First-principles data

formula  space group  case  functional  remark  result  measured
V<sub>2</sub>CrMn(110) surface  Fm-3m  6.1-Å-thick slab  HISS  doubtful: it includes the strain energy of another functional's geometry  E<sub>surf</sub> 3.70 J m-2  -
Hg3CdS4  I-42m  -  r2SCAN+rVV10  -  root-mean-square displacement of mercury along the c axis at 298 K 0.199 Å; u<sub>rms</sub> of Hg perpendicular to c at 298 K 0.198 Å; root-mean-square displacement of cadmium along the c axis at 298 K 0.150 Å; u<sub>rms</sub> of Cd perpendicular to c at 298 K 0.148 Å; root-mean-square displacement of sulfur along the c axis at 298 K 0.141 Å; u<sub>rms</sub> of S perpendicular to c at 298 K 0.139 Å  -
CsNaCdS<sub>2</sub>  I-4m2  -  HSE06  without LO-TO splitting  highest Γ-point phonon frequency 288 cm⁻¹  -
defect wurtzite C<sub>2</sub>HN<sub>3</sub>  -  T/K = 600  r2SCAN  -  phononic part of the thermal conductivity for heat flow along the crystallographic a axis 46 W/mK; κ<sub>L</sub>,b 46 W/mK  -
K4Ru2OCl10  I4/mmm  -  HSE06  -  theoretical minimum direct band gap 1.57 eV; theoretical band gap with SOC 1.52 eV  -
wurtzite ZnTe  P63mc  Sb on Te's site  r2SCAN+rVV10 with HSE06 band edges  -  acceptor ionization energy (0/-) 0.15 eV; (0/-) defect level below the bottom of the conduction band 2.19 eV  -
Ru<sub>0.75</sub>Cr<sub>0.25</sub>Si  P2<sub>1</sub>3  configurationally random alloy  r2SCAN  -  ΔH<sub>f</sub> -0.55 eV per atom  -
PdP<sub>2</sub>S<sub>6</sub>  C2  -  r2SCAN+rVV10  -  nearest-neighbour P–S distance 2.03 Å; nearest-neighbour Pd–S distance 2.43 Å  -
Pb3MgGeTe5  R3m  on the lattice of Pb3MgSnTe5  PBEsol  -  theoretical band gap 0.57 eV  -
Sr<sub>3</sub>Ga<sub>3</sub>Ge<sub>2</sub>SbO<sub>14</sub>  P321  neutral vacancy on the gallium sublattice, Ga-rich growth conditions  r2SCAN  -  formation energy without structural relaxation 10.92 eV; ΔM<sub>net</sub> 1 Bohr magnetons  -
PtCuAl<sub>4</sub>  P4/mmm  -  r2SCAN  -  Pt 5d projected DOS at the Fermi level (states/eV per Pt atom) 0.16; Cu 3d projected DOS at the Fermi level (states/eV per Cu atom) 0.067; Al 3p projected DOS at the Fermi level (states/eV per Al atom) 0.37  -
Ba<sub>4</sub>Sn<sub>3</sub>O<sub>10</sub>  I4/mmm  -  r2SCAN  -  α<sub>a</sub> (300 K) 8.7 ppm/K; α<sub>b</sub> (300 K) 8.7 ppm/K; α<sub>c</sub>(300 K) 10.8 ppm/K  -
NaCdSb  Pnma  holes in the valence band  HSE06 + spin-orbit coupling  -  peak relaxation-time-normalized power factor at 300 K with S at least 100 μV K⁻¹ in absolute value 4.3 ×10¹⁰ W/(m K² s)  -
a-SiO<sub>2</sub>–NbV interface  -  -  r2SCAN with HSE06 band edges  a learned potential made the glass; doubtful  Schottky barrier to the valence band 5.326 eV  -
AgCu<sub>2</sub>PS<sub>4</sub>  Pmn2<sub>1</sub>  manganese-for-copper substitution, 1 out of 8  HSE06  -  theoretical largest eigenvalue gap in the neighborhood of the Fermi level 1.099 eV; theoretical E<sub>LUMO</sub> − E<sub>HOMO</sub> 1.099 eV; M<sub>tot</sub> per cell 4 Bohr magnetons; maximum site-projected spin moment 4.246 Bohr magnetons  -
Hf<sub>6</sub>Rh<sub>7</sub>Al<sub>16</sub>  Fm-3m  -  PBEsol+DMFT at 600 K with a fixed double counting, paramagnetic  -  DMFT gap in the paramagnetic phase 0.0 eV; DMFT mass enhancement 1.02; Sommerfeld coefficient γ per formula unit from DMFT 44.5 mJ/(mol K²); largest unscreened (instantaneous) local moment along one axis within DMFT 1.13 Bohr magnetons; maximum persistent local magnetic moment along one axis in the paramagnetic state (DMFT) 0.00 Bohr magnetons  -
CsKLiI3  Cmcm  -  r2SCAN+rVV10  -  ΔH<sub>f</sub> -1.60 eV per atom  -
Hf<sub>4</sub>C<sub>2</sub>BiAs  P-6m2  -  r2SCAN  -  reflectance at a wavelength of 450 nm 43 %; reflectance at a wavelength of 550 nm 57 %; reflectance at a wavelength of 633 nm 57 %; reflectance at a wavelength of 650 nm 57 %  -
InSb<sub>3</sub>S<sub>3</sub>Te<sub>3</sub>  Pm  fixed BiSb<sub>3</sub>S<sub>3</sub>Te<sub>3</sub> cell  HSE06+D3(BJ)  -  theoretical minimum direct band gap 0.895 eV  -
Li<sub>3</sub>Mg<sub>2</sub>TaO<sub>6</sub>  C2/m  -  r2SCAN  -  hull distance 16 meV/atom; E<sub>coh</sub> per atom 5.54 eV per atom; mass density 5.11 g/cm^3; formation energy E<sub>f</sub> calculated with spin–orbit coupling (SOC) -2.781 eV per atom  -
BaMn2P2  I4/mmm  -  PBE0  -  θ<sub>Debye</sub> 313 K  Debye temperature = 348 K (ThCr2Si2-type tetragonal, single crystal, calorimetric, low-temperature heat capacity)
WSi  P4/nmm  -  LDA  -  lowest zone-center optical phonon frequency (negative if imaginary) 172.3 cm⁻¹  -
Zn<sub>5</sub>Sn<sub>3</sub>Se<sub>8</sub>  R-3m  -  HSE06  -  ΔH<sub>f</sub> -0.45 eV per atom  -
ordered Mg<sub>0.4</sub>Zn<sub>0.6</sub>Se<sub>0.2</sub>S<sub>0.8</sub>  I-4m2  vacancy on the sulfur sublattice, Wyckoff position 4f (0, 0.5, 0.05)  r2SCAN with HSE06 band edges  further charges may be stable  (2+/0) defect level above the top of the valence band 1.96 eV; (2+/0) defect level below the bottom of the conduction band 1.57 eV; (0/2-) defect level above the top of the valence band 3.16 eV; (0/2-) defect level below the bottom of the conduction band 0.37 eV  -